First-principles data

monolayer SnSe on Al(110); r2SCAN+rVV10 (remark: the sheet didn't stay whole); energy per unit area to separate the interface into unrelaxed slabs 1.11 J/m²; height of the monolayer above the substrate surface 2.47 Å; contact work function 4.08 eV; change in vacuum level upon adsorption of the 2D material -0.165 eV
CaLa₂Zn (space group P4/mmm), -0.8% biaxial strain parallel to (100); HSE06; average volume per atom 34.1 A^3/atom
Ge2S3Se (space group Pm); HSE06 (remark: doubtful); CBM effective mass 0.42 m₀
TiMoGe4 (space group Cmmm); r²SCAN; Drude plasma energy ħΩ_p 4.69 eV; rms electron group velocity at E_F 5.93 ×10⁵ m/s; ρ_0 × λ 14.0 ×10⁻¹⁶ Ω m²; minimum unscreened plasma frequency 4.18 eV; maximum plasma frequency 5.14 eV; ρ × λ (best axis) 11.9 ×10⁻¹⁶ Ω m²
LaIr2Si2 (space group I4/mmm); r²SCAN; relative volume increase due to zero-point motion 0.33 % of volume; equilibrium volume at 300 K 17.80 A^3/atom; density at 300 K 10.81 g/cc; static-lattice bulk modulus 148 GPa; inverse compressibility at 0 K 145 GPa; inverse compressibility at 300 K 141 GPa; vs observed: volume = 17.18 Å³/atom (diffraction)
ordered W₀.₅Mo₀.₅N₂ (space group Pmma); r²SCAN; ρ_calc 9.81 g/cc; atomization energy per atom 5.85 eV atom⁻¹
K₃VO₃Se (space group P2₁/m); r2SCAN shifted to the HSE06 gap; static refractive index n(0) 1.84; high-frequency dielectric constant 3.37; refractive index at 589 nm 1.90; static electronic birefringence 0.110; Δn at 589 nm 0.161; constringence 18
Y₃Rh₂Pd (space group P4/mmm); r²SCAN; colour parameter L* 74; a* (CIELAB colour) 6; CIELAB b* (+ yellow, − blue) 13; CIE 1976 a,b chroma 15
SrGaBi (space group Pnma); r2SCAN+rVV10; bulk elastic modulus 35 GPa
ScNbO₄ (space group I4₁/a); mBEEF; CBM effective mass 1.90 m₀
Ca₂RhVO₆ (space group P2₁/c); r2SCANh; E_f -2.53 eV atom⁻¹
CsLi₂I₂Cl (space group Cmcm); r2SCAN+rVV10; NN Li–Cl separation 2.39 Å; NN Li–I separation 2.70 Å; NN Cs–I separation 3.88 Å
cubic Cu₃Au(100) on top of orthorhombic TiSi(001); r2SCAN+rVV10; work of interfacial separation 3.27 J/m²; d_min (film–substrate) 2.22 Å; junction contact potential 0.599 eV
K₃Bi₃USe₈ (space group R3̄m); r2SCAN+rVV10; Bi quadrupolar coupling constant C_Q (absolute value) 75.1 MHz; highest zero-field quadrupole resonance frequency of the Bi nuclei 12.0 MHz
LiZnP (space group F4̄3m); r²SCAN (remark: signs depend on the cell's orientation); piezoelectric stress constant (e14) 0.66 C/m²
Rb2Ni3F8 (space group C2/m); HSE06; calculated band gap E_g 5.93 eV
YScSe₃ (space group C2/m), substitutional bromine on the selenium site, Wyckoff site 4i, x = 0.25, y = 0, z = 0.74; HSE06; trap level E_t − E_v (+/0) 1.43 eV; trap depth E_c − E_t (+/0) 0.01 eV
Ge₃N₄ (space group P31c), substitutional sulfur on the nitrogen site, Wyckoff 6c, x = 0.0, y = 0.68, z = 0.04, at equilibrium with the competing phases the host would decompose into; r2SCAN with HSE06 band edges; formation energy (charge -1, Fermi level at VBM) 6.35 eV; formation energy (charge -2, Fermi level at VBM) 10.14 eV; formation energy (charge -3, Fermi level at VBM) 14.12 eV
Ca₂BiSnO₆ (space group R3); r²SCAN; elastic shear modulus 59.7 GPa; Young's modulus E 156 GPa; transverse contraction ratio 0.30; ρ_calc 6.03 g/cc; bulk modulus B 129 GPa; universal anisotropy index A^U 0.19
CuP₂TeO₈ (space group P2₁/m); r²SCAN; spacing between the uppermost valence band and the next one of like spin 0.01 eV
ordered Hg₀.₈Cd₀.₂Te (space group Ima2); r2SCAN+rVV10; E_f -0.16 eV atom⁻¹
stannite Cu₂ZnSiTe₄ (space group I4̄2m); GW (G0W0@r2SCAN); calculated minimum direct band gap 1.024 eV; vs observed: band gap = 1.47 eV (stannite, 300 K, direct)
KGdMnS₃ (space group Cmcm); r2SCAN+rVV10; E_f -1.77 eV atom⁻¹
KLiPuSe₃ (space group Cmcm); r2SCAN+rVV10; electron effective mass along c 2.7 m₀; electron effective mass along the a axis 7.8 m₀
CsAgHfF₆ (space group P312), sheared by +4.5% between the [11̄00] and [112̄0] axes; PET-OMat-S (machine-learned potential); lowest q = 0 optical phonon frequency ν_opt (minus sign if imaginary) 28.98 cm^-1
C (space group Fd-3m), +2.4% uniaxial strain along [111]; r2SCAN+D4; average volume per atom 5.7 A^3/atom; vs observed: unstrained C (Fd-3m): volume = 5.67 Å³/atom (303 K, diffraction)
ordered K₀.₂₅Cs₀.₇₅I (space group Cmmm); PBEsol; E_f -1.67 eV atom⁻¹
Co2Fe3Nb(PO4)6 (space group R3); r2SCAN+U; logarithmic derivative of the magnetic moment with respect to volume 0.04; bulk modulus B 138 GPa
FePtF₆ (space group R3̄); r²SCAN; average volume per atom 12.7 A^3/atom
Sc2FeAl4Ge2 (space group I4/mmm), (001) surface, 9.4 Å film; r²SCAN; workfunction 3.32 eV
wurtzite-stannite Cu₂MnSiS₄; r²SCAN; B/G 2.68; longitudinal wave speed c_L 5.64 km s⁻¹; S-wave velocity V_S 2.82 km s⁻¹; mean sound velocity v_m 3.16 km s⁻¹; characteristic Debye temperature Θ 357 K; minimal lattice thermal conductivity (k_min) 0.90 W/(m·K)
CsSbS₂ (space group P2₁/c), geometry optimized at the r²SCAN+rVV10 level; HSE06 with spin-orbit coupling; calculated min. direct gap 2.77 eV